What is the ionization energy of Co? It is 760 kJ/mol. Ni has an ionization energy of 737 kJ/mol. The ionization energy of the Cu atom is 745 kJ/mol. The ionization energy of Zn is 906 kJ/mol. The measured ionization energy of Ga is 579 kJ/mol. Tables give the ionization energy of Ge as 762 kJ/mol.